Simulation summary

crystal	symmetry	functional	remark	result	observed
MgAg2SnSe4	P-42m	SevenNet-l3i5 (machine-learned potential)	-	G_VRH 12.44 GPa; Young's modulus (Voigt–Reuss–Hill average) 34.11 GPa; second-order elastic constant C11 53.90 GPa; second-order elastic constant C12 39.92 GPa; second-order elastic constant C13 38.23 GPa; second-order elastic constant C33 56.12 GPa	-
SrLaAg2As2	P-3m1	PET-OMat-S (machine-learned potential)	-	G_VRH 29.70 GPa; Young's modulus (Voigt–Reuss–Hill average) 75.54 GPa; second-order elastic constant C11 113.7 GPa; second-order elastic constant C12 46.04 GPa; second-order elastic constant C13 34.87 GPa; second-order elastic constant C33 63.38 GPa	-
VMo8	I4/mmm, no. 139	PET-OMAD-S (machine-learned potential)	-	G_VRH 90.17 GPa; Young's modulus (Voigt–Reuss–Hill average) 241.6 GPa; second-order elastic constant C11 417.4 GPa; second-order elastic constant C12 167.1 GPa; second-order elastic constant C13 166.7 GPa; second-order elastic constant C33 421.1 GPa	-
Mg4HgO5	C2/m, no. 12	SevenNet-0 (machine-learned potential)	-	G_VRH 48.30 GPa; Young's modulus (Voigt–Reuss–Hill average) 129.9 GPa; νH 0.345; longitudinal sound velocity vl (polycrystalline) 5.939 km s⁻¹; polycrystalline transverse sound velocity 2.887 km s⁻¹; Debye temperature from elastic constants 436.6 K	-
AgFeI4	I-4, no. 82	PET-OMat-S (machine-learned potential)	not the ground state	G_VRH 2.91 GPa; Young's modulus (Voigt–Reuss–Hill average) 6.97 GPa; second-order elastic constant C11 6.29 GPa; second-order elastic constant C12 0.46 GPa; second-order elastic constant C13 3.90 GPa; second-order elastic constant C33 10.00 GPa	-
YLuK2F8	P4/mmm, no. 123	SevenNet-0 (machine-learned potential)	-	G_VRH 34.33 GPa; Young's modulus (Voigt–Reuss–Hill average) 87.51 GPa; second-order elastic constant C11 138.0 GPa; second-order elastic constant C12 52.62 GPa; second-order elastic constant C13 28.57 GPa; second-order elastic constant C33 100.6 GPa	-
Cd7ZnSeTe7	R3m, no. 160	Stillinger-Weber (force field)	-	G_VRH 20.94 GPa; Young's modulus (Voigt–Reuss–Hill average) 54.45 GPa; second-order elastic constant C11 77.17 GPa; second-order elastic constant C12 32.07 GPa; second-order elastic constant C13 28.46 GPa; second-order elastic constant C33 76.57 GPa	-
VFe	Imma	PET-OMat-S (machine-learned potential)	-	G_VRH 72.01 GPa; Young's modulus (Voigt–Reuss–Hill average) 185.8 GPa; νH 0.290; longitudinal sound velocity vl (polycrystalline) 5.719 km s⁻¹; polycrystalline transverse sound velocity 3.110 km s⁻¹; Debye temperature from elastic constants 452.3 K	VFe (Pm-3m): shear modulus 65.6 GPa (ultrasonic pulse-echo)
C15 TiCr2	-	PET-OMat-S (machine-learned potential)	-	G_VRH 61.56 GPa; Young's modulus (Voigt–Reuss–Hill average) 166.9 GPa; second-order elastic constant C11 263.9 GPa; second-order elastic constant C12 157.9 GPa; second-order elastic constant C44 68.04 GPa; νH 0.356	-
Mg2Bi2O7	C2/m, no. 12	PBEsol	-	G_VRH 24.25 GPa; Young's modulus (Voigt–Reuss–Hill average) 66.14 GPa; νH 0.364; longitudinal sound velocity vl (polycrystalline) 4.383 km s⁻¹; polycrystalline transverse sound velocity 2.029 km s⁻¹	-
CdZn4SeTe4	R3m, no. 160	Stillinger-Weber (force field)	-	G_VRH 21.92 GPa; Young's modulus (Voigt–Reuss–Hill average) 57.88 GPa; second-order elastic constant C11 81.48 GPa; second-order elastic constant C12 38.58 GPa; second-order elastic constant C13 37.58 GPa; second-order elastic constant C33 92.55 GPa	-
MnPd4Cu	P-1, no. 2	MACE-MPA-0 (machine-learned potential)	-	G_VRH 43.10 GPa; Young's modulus (Voigt–Reuss–Hill average) 117.4 GPa; νH 0.362; longitudinal sound velocity vl (polycrystalline) 4.435 km s⁻¹; polycrystalline transverse sound velocity 2.061 km s⁻¹; Debye temperature from elastic constants 281.2 K	-
Ti2IrSi2	P4/mbm	PET-OMat-S (machine-learned potential)	-	G_VRH 106.3 GPa; Young's modulus (Voigt–Reuss–Hill average) 265.8 GPa; second-order elastic constant C11 354.7 GPa; second-order elastic constant C12 156.1 GPa; second-order elastic constant C13 99.01 GPa; second-order elastic constant C33 231.9 GPa	-
K2NaTa3O9	P-3m1, no. 164	PBEsol	-	G_VRH 124.1 GPa; Young's modulus (Voigt–Reuss–Hill average) 309.7 GPa; second-order elastic constant C11 362.5 GPa; second-order elastic constant C12 109.9 GPa; second-order elastic constant C13 142.8 GPa	-
HfB	Cmcm, no. 63	PET-OMAD-S (machine-learned potential)	-	G_VRH 133.6 GPa; Young's modulus (Voigt–Reuss–Hill average) 319.6 GPa; νH 0.196; longitudinal sound velocity vl (polycrystalline) 5.347 km s⁻¹; polycrystalline transverse sound velocity 3.288 km s⁻¹; Debye temperature from elastic constants 462.8 K	-
CuAu-ordered CuInTe2	P-4m2	PBEsol	-	G_VRH 20.25 GPa; Young's modulus (Voigt–Reuss–Hill average) 53.65 GPa; second-order elastic constant C11 82.34 GPa; second-order elastic constant C12 27.69 GPa; second-order elastic constant C13 42.57 GPa; second-order elastic constant C33 68.79 GPa	CuInTe2 (chalcopyrite, I-42d): Young's modulus 64 GPa (ultrasound)